Simulation summary

Compound & Symmetry & Method & Remark & Mean coefficient of linear thermal expansion at room temperature [×10⁻⁶ K⁻¹] & Mode-averaged Grüneisen parameter at room temperature & C$_p$ at room temperature [J/(mol K)] & Entropy at 298.15 K [J/(mol K)] & expt. \\
\hline
anatase (TiO$_2$) & - & PBEsol & - & 4.737 & 0.935 & 56.19 & 51.69 & linear thermal expansion coefficient 10.2 10⁻⁶/K (anatase, polycrystal), heat capacity 56.7 J/(mol K) (anatase, 298 K), standard entropy 49.92 J/(mol K) (anatase, 298 K); TiO2 (rutile, P42/mnm): Grüneisen parameter 1.72 (298 K, thermal, from Hill average bulk modulus, ultrasonic pulse) \\
B2 YRh & Pm-3m & PET-OMAD-S (machine-learned potential) & - & 10.65 & 1.699 & 49.06 & 78.80 & - \\
NbHfC$_2$ & P4/mmm & PET-OMAD-S (machine-learned potential) & - & 6.380 & 1.807 & 75.72 & 75.84 & - \\
PdRh & P4/mmm & PBEsol & - & 9.123 & 2.308 & 50.58 & 67.30 & - \\
B2 MoW & Pm-3m & PBEsol & - & 4.693 & 1.692 & 47.70 & 61.12 & - \\
V$_2$TiB$_6$ & R-3m & PET-OMAD-S (machine-learned potential) & - & 7.211 & 1.706 & 135.45 & 91.89 & - \\
Al$_3$Sr$_2$BaGe$_3$H$_3$ & R3 & PET-OMAD-S (machine-learned potential) & - & 17.46 & 1.474 & 232.8 & 321.5 & - \\
rock-salt CaSe & Fm-3m & LDA & - & 13.62 & 1.454 & 48.20 & 67.82 & heat capacity 48.1 J/(mol K) (B1, 298.15 K), standard entropy 67 J/(mol K) (B1, 298.15 K) \\
NaCl-type RbH & - & PET-OMAD-S (machine-learned potential) & doubtful & 31.77 & 1.067 & 39.96 & 64.96 & - \\
Ca$_2$AsI & R-3m & PBEsol & - & 20.01 & 1.513 & 98.52 & 159.16 & - \\
cubic AlSb & - & PET-OMAD-S (machine-learned potential) & - & 2.601 & 0.300 & 45.50 & 65.12 & linear thermal expansion coefficient 4 10⁻⁶/K (zincblende, 300 K), Grüneisen parameter 0.6 (high-temperature value, thermal expansion), heat capacity 48.4 J/(mol K) (zincblende), standard entropy 64.9 J/(mol K) (cubic, 298 K) \\
cubic ZrC & - & PBEsol & - & 5.473 & 1.587 & 37.88 & 32.66 & linear thermal expansion coefficient 6.7 10⁻⁶/K (face-centred cubic, 293 to 873 K), heat capacity 9.13 cal/(mol K) (298.15 K), standard entropy 33.32 J/(mol K) (298 K) \\
PbMg$_4$Si & P4/mmm & PET-OMAD-S (machine-learned potential) & - & 18.33 & 1.518 & 142.98 & 193.14 & - \\
B2 ScCd & Pm-3m & PET-OMAD-S (machine-learned potential) & - & 13.97 & 1.549 & 49.00 & 79.48 & - \\
rock-salt BaO & Fm-3m & LDA & - & 12.45 & 1.688 & 47.68 & 70.56 & linear thermal expansion coefficient 17.8 10⁻⁶/K (B1, 293 to 1148 K), Grüneisen parameter 1.56, heat capacity 47.78 J/(mol K), standard entropy 70.4 J/(mol K) (298 K) \\
rock-salt LiCl & - & PBEsol & - & 41.11 & 1.863 & 49.00 & 57.28 & linear thermal expansion coefficient 44 10⁻⁶/K (rocksalt, 293 K), Grüneisen parameter 1.69 (NaCl structure, 298 K, thermodynamic), heat capacity 48.1 J/(mol K) (300 K), standard entropy 59.3 J/(mol K) (cubic, 298 K) \\
B1 RbCl & - & PBE & - & 41.81 & 1.643 & 52.16 & 98.36 & linear thermal expansion coefficient 38.13 10⁻⁶/K (powder, 293 to 463 K, X-ray diffraction), Grüneisen parameter 1.44, heat capacity 51.6 J/(mol K) (rock salt, 298 K), standard entropy 95.9 J/(mol K) (B1, 298.15 K) \\
perovskite MgKF$_3$ & - & PET-OMAD-S (machine-learned potential) & - & 18.66 & 1.432 & 110.80 & 125.35 & Grüneisen parameter 1.6 \\
PdCs$_2$C$_2$ & P-3m1 & PBEsol & - & 20.39 & 1.226 & 108.20 & 194.00 & - \\
zinc-blende AlAs & F-43m & PBEsol & - & 3.849 & 0.522 & 44.22 & 55.42 & linear thermal expansion coefficient 5.2 10⁻⁶/K (sphalerite, 300 to 1100 K, mean, from lattice parameter data), Grüneisen parameter 0.66 (high-temperature value, thermal expansion), heat capacity 45.8 J/(mol K) (298.15 K), standard entropy 60.2 J/(mol K) (cubic, 298 K) \\
CsCl-type PdBe & - & PBEsol & - & 10.76 & 1.917 & 43.62 & 48.02 & - \\
rock-salt AgBr & - & PBEsol & - & 28.19 & 2.490 & 52.32 & 103.52 & linear thermal expansion coefficient 33.8 10⁻⁶/K (cubic), Grüneisen parameter 2.354 (rock salt, 298 K), heat capacity 52.4 J/(mol K) (298.15 K, evaluated compilation), standard entropy 107 J/(mol K) (cubic, 298 K) \\
zinc-blende CdSe & - & PET-OMAD-S (machine-learned potential) & - & 2.975 & 0.323 & 48.20 & 86.66 & CdSe (P63mc): linear thermal expansion coefficient 3.8 10⁻⁶/K (300 K), heat capacity 48.8 J/(mol K) (300 K); CdSe (α, P63mc): standard entropy 84.1 J/(mol K) (298.15 K, second-law evaluation of vapour pressures, Knudsen torsion effusion) \\
LaSn2Pb & P4/mmm & PBEsol & - & 17.14 & 2.048 & 103.20 & 199.72 & - \\